## Sn₂Ge₄SeTe₅ (Pm, no. 6), gallium at the germanium position (next to 6 Te), 1 out of 8
r2SCAN results
remark: doubtful: the cells may differ in a second way, such as a distortion that only some of them made, so their differences needn't come from the stated change
lattice constant a: 4.516 Å
lattice constant b: 4.180 Å
lattice constant c: 18.57 Å
mean distance from the doped site to its 6 nearest neighbours: 3.082 Å
change in volume per atom: -1.630 %

## Zn4S2SeTe (R3m)
r2SCAN results
lattice constant a: 3.992 Å
lattice constant c: 39.12 Å
density: 4.911 g/cm³
mean distance to the nearest neighbour: 2.396 Å

## TiSn₂TaSe₃S₅ (Pm, no. 6)
r²SCAN+D3(BJ) results
lattice constant a: 5.958 Å
lattice constant b: 3.573 Å
lattice constant c: 12.94 Å
density: 5.205 g/cm³
mean distance to the nearest neighbour: 2.506 Å
β of the conventional cell: 90.28 °

## GaPSe₄ (P4̄2c, no. 112), under 0.5 GPa
HSE06+D3 results
lattice constant a: 6.068 Å
lattice constant c: 9.020 Å
density: 4.166 g/cm³
mean distance to the nearest neighbour: 2.249 Å
shortest distance from Se to its first shell of neighbours: 2.218 Å
longest distance from Se to its first shell of neighbours: 2.404 Å

## V₂CO (Cmcm, no. 63)
PBEsol results
lattice constant a: 2.909 Å
lattice constant b: 5.046 Å
lattice constant c: 9.773 Å
density: 6.013 g/cm³
mean distance to the nearest neighbour: 2.031 Å
mean distance from V to its 6 nearest neighbours: 2.083 Å

## Ta₂NbVN₄ (P4mm, no. 99)
r2SCAN results
remark: not the ground state; doubtful
lattice constant a: 3.026 Å
lattice constant c: 8.954 Å
density: 11.38 g/cm³
mean distance to the nearest neighbour: 2.148 Å

## montebrasite (LiAl(PO₄)(OH))
BLYP results
lattice constant a: 5.119 Å
lattice constant b: 5.284 Å
lattice constant c: 7.191 Å
cell angle α: 106.60 degrees
cell angle β: 109.30 degrees
cell angle γ: 97.82 degrees
expt.: a = 5.18, b = 7.15, c = 5.04 Å (triclinic montebrasite, structure determination from earlier work, on the paper's own axes)

## Sr₂Ir₃Rh (R3̄m, no. 166)
PBEsol results
lattice constant a: 5.350 Å
lattice constant c: 13.46 Å

## SrAgTeF (P4/nmm, no. 129), antimony at the tellurium position, 1 out of 8
r2SCAN results
lattice constant a: 4.320 Å
lattice constant c: 9.755 Å
mean distance from the doped site to its 4 nearest neighbours: 2.798 Å
change in volume per atom: 0.090 %

## Hf₃Fe₂Ni (P4/mmm, no. 123)
r2SCAN results
lattice constant a: 3.110 Å
lattice constant c: 9.558 Å
density: 12.68 g/cm³
mean distance to the nearest neighbour: 2.711 Å
shortest distance from Fe to its first shell of neighbours: 2.705 Å
longest distance from Fe to its first shell of neighbours: 2.708 Å

## YAlO3 (Pnma)
revPBE results
lattice constant a: 5.419 Å
lattice constant b: 7.488 Å
lattice constant c: 5.242 Å
expt.: a = 3.68 Å (perovskite, cubic or pseudocubic cell, on the paper's own axes)

## Sc₁₆S₈AsSe₁₅ (C2, no. 5)
r2SCAN results
lattice constant a: 16.62 Å
lattice constant b: 11.57 Å
lattice constant c: 12.37 Å

## Sr₂TiRuO₆ (I4/m, no. 87), under 20 GPa
r2SCAN results
lattice constant a: 5.356 Å
lattice constant c: 7.661 Å
density: 6.349 g/cm³
mean distance to the nearest neighbour: 2.027 Å
shortest distance from Ti to its first shell of neighbours: 1.894 Å
longest distance from Ti to its first shell of neighbours: 1.902 Å

## CuAlTe2 (Pm)
r²SCAN+D3(BJ) results
lattice constant a: 4.086 Å
lattice constant b: 4.079 Å
lattice constant c: 6.280 Å
density: 5.485 g/cm³
mean distance to the nearest neighbour: 2.631 Å
β of the conventional cell: 90.85 °
expt.: CuAlTe2 (chalcopyrite, I-42d): density = 5.47 g/cm³ (298 K)

## Fe2CoGa (F-43m)
RPBE results
lattice constant a: 5.795 Å

## Al₂B₃N₅ (Imm2, no. 44), (001) in-plane biaxial strain of +2%
r2SCAN results
lattice constant a: 2.815 Å
lattice constant b: 14.00 Å
lattice constant c: 3.946 Å
density: 3.342 g/cm³
mean distance to the nearest neighbour: 1.650 Å
shortest distance from Al to its first shell of neighbours: 1.834 Å

## MgAg₂Al₂ (C2/m, no. 12)
r2SCAN results
lattice constant a: 13.26 Å
lattice constant b: 4.453 Å
lattice constant c: 3.023 Å
density: 5.602 g/cm³
mean distance to the nearest neighbour: 2.724 Å
β of the conventional cell: 102.5 °

## LiCu₃TiS₄ (P4̄3m, no. 215)
BEEF-vdW results
lattice constant a: 5.543 Å
expt.: a = 5.506 Å (single crystal, 293 K, single-crystal X-ray diffraction)

## TiRhCu₄ (F4̄3m, no. 216)
r2SCAN results
lattice constant a: 6.693 Å
density: 8.971 g/cm³
mean distance to the nearest neighbour: 2.501 Å

## Sb₆SeTe₈ (P3m1, no. 156), iodine at the tellurium position (site 7 of 8), 1 out of 32
r²SCAN+D3(BJ) results
lattice constant a: 4.271 Å
lattice constant c: 30.56 Å
mean distance from the doped site to its 3 nearest neighbours: 3.198 Å
change in volume per atom: 0.512 %

## Tl2Pb2Se3 (P-1), Bi substituting for Pb, 1 in 8
PBEsol results
lattice constant a: 4.249 Å
lattice constant b: 6.810 Å
lattice constant c: 7.480 Å
mean distance from the doped site to its 5 nearest neighbours: 2.907 Å
change in volume per atom: -0.318 %

## Li₅NbO₅ (C2/c, no. 15)
r2SCAN results
lattice constant a: 5.661 Å
lattice constant b: 9.215 Å
lattice constant c: 8.948 Å

## FePt₄Pd₃ (I4/mmm, no. 139)
PBEsol results
lattice constant a: 3.869 Å
lattice constant c: 15.46 Å
density: 16.58 g/cm³
mean distance to the nearest neighbour: 2.702 Å
mean distance from Pt to its 12 nearest neighbours: 2.735 Å

## BaHgSe₂ (Pmc2₁, no. 26)
LAK results
lattice constant a: 4.458 Å
lattice constant b: 15.359 Å
lattice constant c: 7.815 Å
expt.: a = 4.358, b = 14.881, c = 7.59 Å (153 K, diffraction, on the paper's own axes)

## perovskite RbMnF3 (Pm-3m)
PBE results
lattice constant a: 4.301 Å
expt.: a = 4.25 Å (cubic, X-ray diffraction)

## PdAu₂ (C2/m, no. 12)
r2SCAN results
lattice constant a: 8.933 Å
lattice constant b: 4.072 Å
lattice constant c: 5.747 Å
density: 16.63 g/cm³
mean distance to the nearest neighbour: 2.836 Å
β of the conventional cell: 107.1 °

## La5In3O (Fmmm)
r2SCAN results
lattice constant a: 12.16 Å
lattice constant b: 12.16 Å
lattice constant c: 15.02 Å

## V3S2 (I4/mmm)
r²SCAN+rVV10 results
lattice constant a: 3.083 Å
lattice constant c: 15.36 Å
density: 4.936 g/cm³
mean distance to the nearest neighbour: 2.400 Å

## TiCo4Cu (F-43m)
PBEsol results
lattice constant a: 6.505 Å
density: 8.376 g/cm³
mean distance to the nearest neighbour: 2.428 Å
mean distance from Cu to its 16 nearest neighbours: 2.726 Å

## frankdicksonite (barium difluoride)
PBEsol results
lattice constant a: 6.131 Å
density: 5.054 g/cm³
mean distance to the nearest neighbour: 2.655 Å
shortest distance from F to its first shell of neighbours: 2.655 Å
longest distance from F to its first shell of neighbours: 2.655 Å
expt.: a = 6.2 Å (cF12), density = 4.89 g/cm³ (fluorite, single crystal)

## YFe₂SiP (I4mm, no. 107), nickel at the iron position, 1 out of 10
r2SCAN results
lattice constant a: 3.857 Å
lattice constant c: 9.496 Å
mean distance from the doped site to its 4 nearest neighbours: 2.279 Å
change in volume per atom: -0.050 %

## SrAg₅ (F4̄3m, no. 216), zirconium at the strontium position, 1 out of 4
r2SCAN results
lattice constant a: 7.877 Å
mean distance from the doped site to its 16 nearest neighbours: 3.176 Å
change in volume per atom: -2.549 %